DFT results

With r2SCAN+rVV10 shifted to the HSE06 gap, we obtain for Cs₂Se₄Sn₂Sr [C2/m, monoclinic] a principal refractive index at 589 nm (axis inclined 29° to c) of 2.46, a principal refractive index at 589 nm (57° from a) of 2.64 and a nb(589 nm) of 4.88.
With SOGGA, we obtain for a film with its surfaces parallel to the (100) planes of In₂Te (about 9 Å thick) (remark: doubtful) a work function Φ of 4.05 eV.
Calculations on GaTi₃Zn₂ [P4/mmm, tetragonal] (+0.75% biaxial strain in the (001) plane) with GGA-PBEsol yield a mean density of states in a window of roughly ±0.2 eV centred on EF of 0.947 states/eV per atom, an energy difference ΔE with respect to the unstrained lattice of 0.826 meV atom⁻¹ and a mean in-plane stress (negative in compression) of 0.991 GPa.
Calculations on Pmc21 AlInN2(010) [wurtzite (10-10)] on F-43m BP(111)B with r2SCAN+rVV10 with HSE06 band edges yield a valence band step from BP to AlInN₂ of -1.22 eV and a conduction band step from BP to AlInN₂ of -0.660 eV.
With r²SCAN, we obtain for As₂NbSi₂Ti [P4mm, tetragonal] a formation energy from the elements of -0.66 eV atom⁻¹.
Measurements on S (Fddd) find a volume of 25.32 Å³/atom (diffraction). With r2SCAN+D3(BJ), we obtain for S [Cmcm, orthorhombic] an atomic volume of 23.7 Å3/atom.
Calculations on interstitial I in BiTeI [P21/m] (in equilibrium with the phases into which the crystal would decompose) with r2SCAN+rVV10 with HSE06 band edges (remark: further charges may be stable) yield a defect formation energy at mid-gap of 2.27 eV.
With r²SCAN, we obtain for a pair made of a Sc atom occupying a Hf lattice site and a Sc atom occupying a Hf lattice site (Sc_Hf–Sc_Hf) in polar orthorhombic HfO₂ [Pca2₁, orthorhombic] an E(0/−2) - E_VBM of 0.46 eV.